Computed values

| Formula | Space group | experimental value | Functional | Elastic bulk modulus [GPa] |
|---|---|---|---|---|
| hexagonal YZnGa | P63/mmc | - | r²SCAN | 77 |
| Ge5As2Te8 | P-3m1 | - | r2SCAN+rVV10 | 42 |
| Ti2Co | Fd-3m | - | r²SCAN | 146 |
| Sn2MoO6 | P42/mnm | - | r2SCAN+U | 219 |
| BaYAlS4 | P21/m | - | r2SCAN+rVV10 | 44 |
| cubic GeTe | Fm-3m | GeTe (rhombohedral, R3m): bulk modulus 38.7 GPa (ceramic, 300 K, derived from ultrasonic sound velocities) | r2SCAN+rVV10 | 56 |